First-principles data

Within r2SCAN meta-GGA, Zn3CdAl2P2N8 [P1] is found to have a softest optical mode frequency at q = 0 (negative if unstable) of 110.5 cm^-1.
GaAl3N4 [P-4m2] (+2% equibiaxial strain in (100)) was studied in ωB97X, where its calculated smallest valence-to-conduction band gap at the same k-point equals 9.493 eV. As measured, Al0.75Ga0.25N (alloy, wurtzite, P63mc) has a band gap of 5.25 eV (film, 300 K, deep-UV photoluminescence).
B2 MnPd [Pm-3m] (+1.2% biaxial strain in the (001) plane) was studied in HSE06 hybrid DFT (remark: not the ground state), where its softest optical mode frequency at q = 0 (negative if unstable) equals 192.6 cm^-1.
Tl2K2SeS [P2_1/c] (SL with (m, n) = (2, 2)) was studied in GGA-PBEsol, where its enthalpy of formation equals -0.71 eV/atom.
Within HSE06 hybrid DFT, a thin film exposing the (100) face of BaAu4As2 (around 12 Å in thickness, indices relative to the ordered structure's axes, outermost Au exchanged for Hg) is found to have a work function of 4.39 eV.
Within r2SCAN meta-GGA, Pt4Ag2InGa [P4/mmm] is found to have a N(E) within ~0.4 eV of E_F of 0.271 states/eV per atom.
Sc3Ti3Ru2Al4 [I4/mmm] was studied in PET-MAD-S 1.6 (machine-learned potential), where its atomic volume equals 16.8 Å^3/atom.
Within r2SCAN+U, Na2BaPuCl8 [P2/m] is found to have an energy above the convex hull of 68 meV/atom and a D_calc of 3.22 g/cm³.
the FrOsF6 (11-20) surface [R-3] (12.1-Å-thick slab) was studied in HSEsol, where its calculated VBM–CBM gap equals 3.34 eV.
La2MgCo2 [Immm] was studied in r2SCAN meta-GGA, where its density of states at the Fermi level equals 0.48 per eV per atom.
Within AMSET without the carriers' screening of phonons (r2SCAN's bands fitted to HSE06's, with spin-orbit coupling), Ge2SeS [Pmc21] is found to have a POP share of the total hole scattering rate at 600 K (pure crystal) of 86 %, an AMSET peak σS² along the most favorable axis divided by σS² along the least favorable axis at equal p-type doping and 600 K of 3.0, an AMSET best-axis power factor S²σ at optimal hole doping at 600 K of 21.5 μW/(cm K²), an AMSET electrical conductivity at 600 K for a hole concentration of 10¹⁹ cm⁻³ of 19 S/cm and a hole mobility at p = 10¹⁹ cm⁻³ and 600 K (AMSET) of 12 cm2/V·s.
C10H18MnN2O8 [P2_1/c] was studied in r2SCAN+rVV10, where its electron density-of-states effective mass equals 6.6 m_0, its effective density of states in the conduction band at 300 K equals 4.3e+20 cm^-3, its energy offset of the next same-spin conduction band equals 0.00 eV, its hole effective mass equals 19 m_0, its m_dh* equals 10 m_0 and its VB effective density of states at 300 K equals 8.4e+20 cm^-3.
Within r2SCAN meta-GGA, Ga7Al3 [C2/m] is found to have a ρλ along the worst axis of 7.22 ×10⁻¹⁶ Ω m².
Within r2SCAN+U, V2MoO6 [P42/mnm] is found to have an average imaginary part of the interband relative permittivity (800–2500 nm) of 4.9.
Within r2SCAN meta-GGA, NaMg2GaS4 [I-42m] is found to have an electron density-of-states effective mass of 0.29 m_0, an effective density of states in the conduction band at 300 K of 3.9e+18 cm^-3, a splitting between the lowest and second-lowest conduction bands of 0.53 eV, a hole effective mass of 2.6 m_0, a m_dh* of 3.8 m_0 and a VB effective density of states at 300 K of 1.8e+20 cm^-3.
Nb2PtAl3 [Cmmm] (-1% equibiaxial strain in (001)) was studied in r2SCAN meta-GGA, where its softest optical mode frequency at q = 0 (negative if unstable) equals 76.78 cm^-1.
Within r2SCAN meta-GGA, Y2W2Si2C [C2/m] is found to have an atomic volume of 17.6 Å^3/atom.
NaOsCl6 [P4_2/m] was studied in r2SCAN+rVV10, where its electron density-of-states effective mass equals 7.7 m_0, its effective density of states in the conduction band at 300 K equals 5.4e+20 cm^-3, its energy offset of the next same-spin conduction band equals 0.00 eV, its hole effective mass equals 8.4 m_0, its m_dh* equals 6.1 m_0 and its VB effective density of states at 300 K equals 3.8e+20 cm^-3.
Within r2SCAN meta-GGA, MnCo2S4 [P-1] (remark: not the ground state; doubtful: it relaxed to a cell whose proportions differ from the given one's by over 8%) is found to have a calculated VBM–CBM gap of 0.26 eV.
Within r2SCAN+rVV10, non-crystalline 91.9SiO2-8.1Y2O3 (mol%) (remark: a learned potential made the glass; this method failed its lab check; its conductivities tend to be low) is found to have a κ_AF at 300 K of 0.839 W/(m·K) and a thermal diffusivity a (T = 300 K) of 0.466 mm²/s.
Within r2SCAN+U, monazite lanthanum chromate(V) is found to have a heat capacity per unit mass at constant volume and 298 K of 0.447 kJ/(kg K).
BeZn3TeS3 [R3m] was studied in GGA-PBEsol, where its bulk modulus B_0 equals 72 GPa.
Within r2SCAN meta-GGA, YNi3P2 [C2/m] is found to have an enthalpy of formation of -0.98 eV/atom.
BaMgIn3 [I-4m2] (+0.5% equibiaxial strain in (001)) was studied in HSE06 hybrid DFT, where its atomic volume equals 29.8 Å^3/atom.